Compound, Symmetry, Case, Functional, Volume [Å^3/atom], observed
ZrNiSi, "Pnma, orthorhombic", -, PET-OMAD-S (machine-learned potential), 14.6, -
Zr2Pt9Al, "P4/mmm, tetragonal", -, DFT (r2SCAN), 15.8, -
SrAgNbO4, "Cccm, orthorhombic", -, DFT (r2SCAN), 15.2, -
La4Te3SeCl4, Fmm2, -, r2SCAN+D3(BJ), 35.9, -
Hf5CuSb3, "P6_3/mcm, hexagonal", -, DFT (r2SCAN), 20.1, -
In2S2Se, "R-3m, rhombohedral", -, r2SCAN+D3(BJ), 23.3, -
Ta2NbRu3Ni3Cu3, "P-1, triclinic", -, hybrid DFT (HSE06), 13.2, -
Fr2TlGdF6, Fm-3m, -, DFT (r2SCAN), 23.3, -
Sr2Pd3Al4Si, "P-4m2, tetragonal", -, DFT (r2SCAN), 20.0, -
Mn2FeSn, "F-43m, cubic", -, PET-OMat-S (machine-learned potential), 13.5, -
NbTe5, Cmcm, -, rev-vdW-DF2, 31.1, -
CsMoHP2O9, "P2_1/c, monoclinic", -, DFT (r2SCAN), 15.6, volume = 15.16 Å³/atom (diffraction)
Y2Ga, "Pmmn, orthorhombic", -, DFT (r2SCAN), 25.6, -
BiAtCl4, "C2/c, monoclinic", -, r2SCAN+rVV10, 39.3, -
paraelectric antimony sulfide iodide, "Pnma, orthorhombic", -, AM05, 32.2, volume = 29.73 Å³/atom (diffraction)
ReSTe, "F-43m, cubic", -, DFT-PBEsol, 21.0, "volume = 21.11 Å³/atom (296 K, diffraction)"
Ca2Au3As, "Fmmm, orthorhombic", -, DFT (r2SCAN), 22.6, -
Ir4Si5, "P2_1/m, monoclinic", -, DFT (r2SCAN), 14.5, -
B2 VRu, "Pm-3m, cubic", "biaxial ε∥ = -1%, (111) plane", hybrid DFT (HSE06), 13.0, unstrained VRu (Pm-3m): volume = 13.50 Å³/atom (diffraction)
aluminium nitride, "Fm-3m, cubic", -, DFT (r2SCAN), 8.2, AlN (P63mc): volume = 10.43 Å³/atom (diffraction)
TlPbIrO4, "Imma, orthorhombic", -, DFT (r2SCAN), 16.0, -
K2InGaH4, Amm2, -, DFT-PBEsol, 19.3, -
Mn3Ga5, "Pmmm, orthorhombic", -, SevenNet-l3i5 (machine-learned potential), 14.2, -
TlLiCu2Br4, I222, -, DFT-PBEsol, 26.6, -
InGaAs2, P4/nmm, -, r2SCAN+SOC, 22.0, -
CrB-type vanadium monoboride, "Cmcm, orthorhombic", -1.5% [010] uniaxial strain, DFT (r2SCAN), 8.9, unstrained VB (Cmcm): volume = 9.43 Å³/atom (diffraction)
Rb3KCu2Sb2, Pm, -1.2% uniaxial strain along [100], DFT-PBEsol, 34.0, -
Ti2Rh2Co2ZnAl, P-4m2, P-4m2 order with 100% unlike pairs, DFT-PBEsol, 12.8, -
HfTiCN, P-6m2, -, DFT-PBEsol, 10.8, -
In2GeTe, "I-42d, tetragonal", -, HISS, 32.1, -
C10H8N6, "P2_1, monoclinic", 1 GPa, r2SCAN+D3(BJ), 9.5, "C10H8N6 (P21) at ambient pressure: volume = 10.59 Å³/atom (172 K, diffraction)"
Zr2RhIr, "Pm, monoclinic", -, DFT (r2SCAN), 18.1, -